| compound | symmetry | system | experiment | method | V/N [Å³/atom] |
|---|---|---|---|---|---|
| NbW8 | No. 139 | (001) in-plane biaxial strain of -1.5% | - | r2SCAN meta-GGA | 15.9 |
| ordered In0.2Ga0.8P0.6As0.4 | No. 44 | - | - | PET-MAD-S 1.6 (machine-learned potential) | 22.3 |
| Ru3AsP | P3m1 | 3 + 3 superlattice | - | PET-OMAD-S (machine-learned potential) | 14.3 |
| CoCu3Al4 | Im-3m | - | - | r2SCAN meta-GGA | 12.4 |
| TaCu | Cmcm | - | - | HSE06 hybrid DFT | 15.0 |
| PrAs | Fm-3m | - | volume = 26.96 Å³/atom (diffraction) | revPBE+D3 | 26.9 |
| Mg2SnSiN4 | I-42m | at 4 GPa | - | PET-OMat-S (machine-learned potential) | 12.1 |
| Rb2HgF6 | Fm-3m | +0.8% uniaxial strain along [001] | - | r2SCAN meta-GGA | 17.7 |
| ThRhAs | No. 215 | - | - | SevenNet-l3i5 (machine-learned potential) | 23.1 |
| BaSr2NiSi2O8 | No. 164 | - | - | DFT (PBEsol) | 12.8 |
| Na2CdHfSe2Te2 | No. 42 | - | - | r2SCAN+D3(BJ) | 33.6 |
| cubic ZrC | - | +1% uniaxial strain parallel to [111] | unstrained ZrC (Fm-3m): volume = 12.98 Å³/atom (298 K, diffraction) | SG4 | 12.8 |